[LDA] cubic Mg1 Zn1 (Pm-3m, No. 221): density of states within about 0.2 eV of the Fermi level = 0.307 states/eV per atom, mean Fermi velocity = 12.93 10⁵ m/s
[r²SCAN] cubic Mg1 N2 Sc6 Zn1 (Fm-3m, No. 225): density = 3.65 g/cm³, cohesive energy = 4.68 eV/atom, states at Fermi level = 0.53 per eV per atom
[r²SCAN] rhombohedral O6 Rh1 Sr3 Zn1 (R-3c, No. 167) (remark: the magnetic order is undecided): largest atomic moment = 0.49 μB, magnetisation = 0.08 T, size of the spin polarisation at Fermi level = 100 % [experimental value: ordered moment = 0.7 μB (for Rh, by neutron diffraction, on a powder)]
[PET-MAD, in a cluster expansion on structures that the potential relaxed and DFT didn't] tetragonal Al2 Os1 Tc1 (P4/mmm, No. 123), pair: Os Tc: share of antisites at 1000 K by a learned potential's cluster expansion = 1.3 %, ordering energy by a learned potential's cluster expansion = 109 meV per atom
[r²SCAN+rVV10] tetragonal calcium hydride iodide (P4/nmm, No. 129): exfoliation energy = 14.3 meV/Å²
[WC] tetragonal Ag2 Ni1 Rh1 (P4/mmm, No. 123): net moment = 0.25 μB per atom
[r²SCAN] tetragonal Cd1 Si1 Te4 Zn1 (I-4, No. 82): density = 5.39 g/cm³, energy above competing phases = 10 meV/atom, cohesive energy = 2.69 eV/atom
[PBEsol] rutile iridium dioxide: volume = 10.5 Å³ per atom [experimental value: volume = 10.68 Å³/atom (diffraction)]